At the r2SCAN level, hcp magnesium metal shows an E$_f$ of 0.00 eV atom⁻¹.
According to MACE-MPA-0 (machine-learned potential), rhombohedral BaCuZn$_2$ (R$\bar{3}$m) has a wavenumber of the lowest-lying optical phonon at the Brillouin zone centre (negative if imaginary) of 48.11 cm-1.
According to r2SCAN, orthorhombic Cu$_6$Pt$_5$Zn (Immm) has a number of 5d electrons per platinum atom in filled states of 9.2, a platinum 5d band centre (filled states only, Fermi level at zero) of -3.11 eV, a number of 3d electrons per copper atom in filled states of 9.7, a copper 3d band centre (filled states only, Fermi level at zero) of -2.47 eV, a number of 3d electrons per zinc atom in filled states of 10 and a zinc 3d band centre (filled states only, Fermi level at zero) of -7.32 eV.
At the r2SCAN+rVV10 level, tetragonal Ag$_2$AsLiSe$_4$ (I$\bar{4}$) shows a conduction-band effective mass of 0.34 mₑ.
According to r2SCAN+rVV10, Hg3SbBr (R-3c) has an E$_f$ of -0.10 eV atom⁻¹.
At the r2SCAN+SOC level, tetragonal CdHg$_2$S$_4$Zn (I$\bar{4}$2m) (remark: The undoped crystal's own electrons and holes change the coefficient by 10 μV/K or more up to 10¹⁸ per cm³ at 900 K, and the second set's often at heavier doping and lower temperature too. Those values hang on the gap, and on giving electrons and holes the same relaxation time. r2SCAN usually makes a gap too narrow. HSE06 gives these bands a gap of 1.38 eV) shows a ratio of electrical conductivity to relaxation time at 600 K without doping of 0.0034 ×10¹⁸ per Ω m s and a ratio of electrical conductivity to relaxation time at 900 K without doping of 0.070 ×10¹⁸ per Ω m s.
At the HSE06 level, monoclinic Br$_3$NdSm (C2/m) (remark: 4f levels left out) shows a theoretical bandgap of 1.00 eV.
At the r2SCAN level, Cu as an interstitial at the interface of Si0.75Ge0.25 on Si(110) (0.6×10¹⁴ per cm²) (remark: the alloy is an ordered stand-in) shows a segregation energy relative to bulk silicon of -0.02 eV and a segregation energy from bulk Si$_{0.75}$Ge$_{0.25}$ of -0.08 eV.
At the PBEsol+DMFT at 600 K with a fixed double counting, paramagnetic level, La3Co4Ni11 (Cmmm) shows an energy gap from paramagnetic DMFT of 0.0 eV, a DMFT mass enhancement of 2.06, a DMFT electronic specific heat coefficient per formula unit of 185.6 mJ/(mol K²), a largest DMFT instantaneous on-site magnetic moment (z component) of 1.62 Bohr magnetons and a maximum single-axis long-lived local moment of the paramagnetic phase from DMFT of 0.89 Bohr magnetons.
At the r2SCAN level, full-Heusler AlCrRu$_2$ (Fm$\bar{3}$m) shows a Ru 4d PDOS at E$_F$ (states/eV/Ru atom) of 0.62, a Cr 3d PDOS at E$_F$ (states/eV/Cr atom) of 1.28 and an Al 3p PDOS at E$_F$ (states/eV/Al atom) of 0.22.
At the MACE-MPA-0+D3(BJ) (machine-learned potential) level, rhombohedral CuGaS$_2$ (R$\bar{3}$m) shows a mean atomic volume of 18.8 Å³/atom. Experimentally, CuGaS2 (I-42d) has a volume of 18.72 Å³/atom (diffraction).
At the PBEsol level, Sr3AgZn (P21/m) shows a rigidity modulus of 9 GPa and an elastic modulus (E) of 24 GPa.